DFT results

Crystal & Space group & System & Method & Remark & Result & experiment \\
\hline
tetragonal CRhRu$_{2}$Sc & P4/mmm & - & r2SCAN & - & bulk modulus 248 GPa & - \\
trigonal Cu$_{2}$LaScSn$_{2}$ & P$\bar{3}$m1 & - & r2SCAN & - & states at the Fermi level per eV per atom of its element (La 5d) 0.65; states at the Fermi level per eV per atom of its element (La 4f) 0.040; states at the Fermi level per eV per atom of its element (Sc 3d) 0.68; states at the Fermi level per eV per atom of its element (Cu 3d) 0.089; states at the Fermi level per eV per atom of its element (Sn 5s) 0.007; states at the Fermi level per eV per atom of its element (Sn 5p) 0.17 & - \\
orthorhombic CaLaNiRh & Amm2 & - & MACE-MPA-0 (machine-learned potential) & - & lowest optical phonon at the zone centre (negative if imaginary) 59.31 cm⁻¹ & - \\
β-Na2S2 & P63/mmc & holes & r²SCAN+SOC & - & Seebeck coefficient at 600 K (doping 1e+18 per cm³) 771 μV/K; Seebeck coefficient at 600 K (doping 1e+19 per cm³) 573 μV/K; Seebeck coefficient at 600 K (doping 1e+20 per cm³) 376 μV/K; Seebeck coefficient at 600 K (doping 1e+21 per cm³) 187 μV/K & - \\
monoclinic MnRuSb$_{6}$ & C2/m & - & r²SCAN+rVV10 & - & mean Bader charge (Mn) 0.55 e; mean Bader charge (Ru) -0.48 e; mean Bader charge (Sb) -0.01 e & - \\
cubic IrLi$_{2}$Mg & P$\bar{4}$3m & - & r2SCAN & - & states at the Fermi level per eV per atom of its element (Ir 5d) 0.52 & - \\
brannerite-type zinc metavanadate & C2/m & - & r²SCAN+U & - & computed least direct gap 2.67 eV & smallest direct gap = 2.6 eV (powder, diffuse reflectance) \\
zinc blende magnesium selenide & F$\bar{4}$3m & free carriers (electrons) & r²SCAN+SOC & - & Seebeck coefficient at 300 K (doping 1e+18 per cm³) -298 μV/K; Seebeck coefficient at 300 K (doping 1e+19 per cm³) -124 μV/K; Seebeck coefficient at 300 K (doping 1e+20 per cm³) -32 μV/K & - \\
Ca9CdO10 & C2/m & - & r2SCAN & - & bulk modulus 119 GPa & - \\
amorphous Sb$_{41}$Te$_{31}$Se$_{28}$ & - & - & r²SCAN+rVV10 & a learned potential made the glass & electronic dielectric constant 16.3; static dielectric constant 44.6 & - \\
Tl2Re3S6 & C2/c & - & r²SCAN shifted to the HSE06 gap & - & computed onset above band gap 0.22 eV; onset of direct absorption at 10 per μm 2.38 eV; direct absorption at 589 nm 1.2 per μm; efficiency of an ideal solar cell 0.5 μm thick by direct absorption 18.4 % & - \\
MgTeO4 & P21/c & - & r2SCAN & - & energy above hull 0.0 meV/atom; cohesive energy 4.33 eV/atom; density 5.36 g/cm³; formation energy with spin-orbit coupling -1.763 eV/atom & - \\